Calculated properties

When monoclinic titanium disulfide (TiS₂) in P2₁/c, No. 14 is calculated with SCAN+rVV10, the volume is 17.7 Å³ per atom. In experiments on TiS2 (C2/m), the volume is 39.12 Å³/atom (diffraction).
We ran r²SCAN+rVV10 on monoclinic PdTeO₃ in C2/m, No. 12 and found that its volume is 15.2 Å³ per atom.
We ran r2SCAN meta-GGA on monoclinic ordered Hf₂CoAs₀.₅P₀.₅ in Pm, No. 6 and found that its field gradient Vzz (As) is 1.53 ×10²¹ V/m², its field gradient's asymmetry (As) is 0.31, its quadrupole coupling size (As) is 11.5 MHz, its highest NQR line (As) is 5.84 MHz, its field gradient Vzz (P) is 0.30 ×10²¹ V/m² and its field gradient's asymmetry (P) is 0.36.
When Ga3Bi2 in R-3c is calculated with r²SCAN+rVV10, the field gradient Vzz (Ga) is 3.42 ×10²¹ V/m², the field gradient's asymmetry (Ga) is 0.63, the quadrupole coupling size (Ga) is 14.1 MHz, the highest NQR line (Ga) is 7.52 MHz, the field gradient Vzz (Bi) is 24.8 ×10²¹ V/m² and the field gradient's asymmetry (Bi) is 0.00.